compound & symmetry & system & theory & result & measured \\
\hline
Hf3BN2 & Immm & - & DFT-r2SCAN & shear modulus 181 GPa; tensile modulus 434 GPa & - \\
TiBaS3 & Pnma, No. 62 & - & r²SCANh & calculated electronic band gap 0.9 eV & TiBaS3 (hexagonal room-temperature phase, P63cm): band gap 0.3 eV (300 K, scanning tunnelling spectroscopy) \\
TlMnCl3 & Pnma & at 300 K & r²SCAN+U+rVV10 & κ_L along a 0.54 W/(m K); b-direction phonon thermal conductivity k_ph 1.1 W/(m K); κ_L along c 0.57 W/(m K) & - \\
Rb6Cs2TeSe3 & Fmm2, No. 42 & - & DFT-PBEsol & bulk modulus 14 GPa & - \\
CrInBi2O6 & P2_1/c, No. 14 & (1 0 -1) facet, terminated by O over O & r²SCAN+U & specific surface energy 1.1 J m-2 & - \\
NbRhPtCu & I-4m2 & - & r²SCAN+SOC & volume 14 Å^3/atom & - \\
Pd5Zr3 & P4/mmm, No. 123 & - & DFT-r2SCAN & elastic constant C11 207 GPa; elastic constant C12 153 GPa; elastic constant C13 113 GPa; elastic constant C33 262 GPa; elastic constant C44 46.5 GPa; elastic constant C66 86.8 GPa & - \\
RuCo3La4O12 & P-1, No. 2 & - & DFT-HSE06 & calculated electronic band gap 1.7 eV & - \\